Computed values

According to r2SCAN+rVV10, Cs₂Ba₄I₉ (P1̄, #2) has a volume per atom of 47.0 A^3/atom.
At the r2SCAN+rVV10 level, TlSnF₃ (R3̄, #148) shows a volume per atom of 19.6 A^3/atom.
According to DFT (r2SCAN), Ti₂BC (C2/m, #12) has a volume per atom of 10.7 A^3/atom.
According to DFT (r2SCAN), KNaMgTiO4 (I-4) has a volume per atom of 14.6 A^3/atom.
According to DFT (r2SCAN), LiCu₅Si₂ (Pmm2, #25) has a volume per atom of 11.7 A^3/atom.
At the DFT (LDA) level, zinc-blende ZnSe (F4̄3m, #216) shows a volume per atom of 21.5 A^3/atom. Measurements on ZnSe (F-43m) find a volume of 22.76 Å³/atom (diffraction).
According to DFT (r2SCAN), CaPb₂F₆ (Immm, #71) has a volume per atom of 16.0 A^3/atom.
At the r2SCAN+U level, Fe₂O₃ (Cm, #8) shows a volume per atom of 11.1 A^3/atom. Measurements on Fe2O3 (R-3c) find a volume of 10.06 Å³/atom (diffraction).
According to DFT (LDA), GaAlN₂ (P4/mmm, #123) (-3% uniaxial strain along [001]) has a volume per atom of 8.7 A^3/atom.
According to DFT-PBEsol, SrMgZn4P4 (P2/m) has a volume per atom of 18.5 A^3/atom.
According to DFT (r2SCAN), alpha-quartz-type BeF₂ has a volume per atom of 10.8 A^3/atom. Experiment gives it a volume of 11.21 Å³/atom (100 K, diffraction).
At the DFT-PBE level, CsCl-type RhIn shows a volume per atom of 17.2 A^3/atom. When RhIn (Pm-3m) is measured, the volume is 16.32 Å³/atom (diffraction).
At the DFT (r2SCAN) level, NaCrGeS₄ (Pm, #6) shows a volume per atom of 20.6 A^3/atom.
According to DFT (r2SCAN), La₂Cu₂In (P4/mbm, #127) has a volume per atom of 24.3 A^3/atom. As measured, it has a volume of 24.39 Å³/atom (diffraction).
At the r2SCAN+rVV10 level, Li2V5F12 (R-3) shows a volume per atom of 11.2 A^3/atom.
According to DFT (r2SCAN), TiAl₂ (P4/mmm, #123) has a volume per atom of 15.7 A^3/atom. In experiments on TiAl2 (Cmmm), the volume is 16.09 Å³/atom (diffraction).
At the DFT (r2SCAN) level, RbTlBi₂S₄ (C2, #5) shows a volume per atom of 31.5 A^3/atom.
At the r2SCAN+rVV10 level, CaCuP (P6₃/mmc, #194) shows a volume per atom of 18.1 A^3/atom.
At the DFT-PBEsol level, ZrP (Fm3̄m, #225) shows a volume per atom of 17.9 A^3/atom. When ZrP (Fm-3m) is measured, the volume is 18.30 Å³/atom (diffraction).
At the DFT-PBEsol level, Li2BeSi (R-3m) shows a volume per atom of 13.5 A^3/atom.
At the EAM (force field) level, W3Mo2 (R-3m) shows a volume per atom of 15.9 A^3/atom.
At the r2SCAN+rVV10 level, NiSn₂ (Fm3̄m, #225) shows a volume per atom of 19.8 A^3/atom.
According to DFT-PBE, cubic antiperovskite Ca₃NSb has a volume per atom of 23.1 A^3/atom. As measured, it has a volume of 22.87 Å³/atom (diffraction).
According to DFT-PBEsol, Fe3PtNi4 (R-3m) (+1.5% biaxial strain in the (0001) plane) has a volume per atom of 11.7 A^3/atom.